Calculated properties

1. Na2BaHgF8 (P2/m): r²SCAN hole eff. mass (3° from c) 1.1 m₀, valence-band hole effective mass at an angle of 3° to the reciprocal axis a* 19 m₀
2. TlTbTe2 (R-3m): r²SCAN+rVV10 effective mass of holes in the a–b plane 0.26 m₀, hole mass parallel to the c-axis 0.16 m₀
3. CaPbMgCl6 (P-31c): r²SCAN+rVV10 effective mass of holes in the a–b plane 1.0 m₀, hole mass parallel to the c-axis 0.81 m₀
4. ScPSe2S2 (P-1): r²SCAN+rVV10 effective mass of holes at 2° to the b-axis 0.69 m₀, [10−1] hole mass 2.3 m₀, m*_h (15° off [101]) 7.9 m₀
5. CoSF (P2/m): r²SCAN m*_h (8° off [10−1]) 1.1 m₀, m_h* (∥ b) 1.7 m₀, m*_h (6° off [101]) 12 m₀
6. BaNiNpS3 (Cmcm): r²SCAN m_h* (∥ a) 1.7 m₀, m_h* (∥ b) 6.0 m₀, hole mass parallel to the c-axis 7.7 m₀
7. Na7BiO6 (C2/m): r²SCAN m_h* (∥ b) 3.6 m₀, m_h* (10° from c*) 6.3 m₀, hole mass 10° off the a-axis 18 m₀
8. GaSnBrCl2 (P21/m): r²SCAN+rVV10 m*_h (6° off [10−1]) 2.0 m₀, m*_h (19° off [101]) 3.9 m₀, m_h* (∥ b) 4.4 m₀
9. 2H-MoS2 (P63/mmc): r²SCAN+rVV10 effective mass of holes in the a–b plane 0.70 m₀, hole mass parallel to the c-axis 0.88 m₀; vs observed: hole mass 0.8 m_e (2H, in the basal plane, 20 K, ARPES)
10. TlScGeI6 (P312): r²SCAN+rVV10 effective mass of holes in the a–b plane 1.9 m₀, hole mass parallel to the c-axis 2.9 m₀
11. Cs2SrI4 (C2/m): r²SCAN+rVV10 [10−1] hole mass 0.51 m₀, m_h* (∥ b) 1.9 m₀, m*_h (22° off [101]) 3.0 m₀
12. GeSb2Se4 (R3m): r²SCAN+rVV10 effective mass of holes in the a–b plane 0.23 m₀, hole mass parallel to the c-axis 0.43 m₀
13. TlMn2InBr8 (C2/m): r²SCAN+U+rVV10 hole mass 3° off the a-axis 1.7 m₀, m_h* (3° from c*) 7.9 m₀, m_h* (∥ b) 28 m₀
14. C18H11F (P2_1): r²SCAN+rVV10 m_h* (∥ a) 4.3 m₀, m_h* (∥ b) 5.3 m₀
15. ScGaTe3 (Pnma): r²SCAN+rVV10 m_h* (∥ b) 0.16 m₀, m_h* (∥ a) 1.6 m₀, hole mass parallel to the c-axis 3.7 m₀
16. yttrium oxide nitrate (YO(NO3)) (Aem2): r²SCAN+rVV10 m_h* (∥ b) 1.4 m₀, m_h* (∥ a) 5.1 m₀, hole mass parallel to the c-axis 12 m₀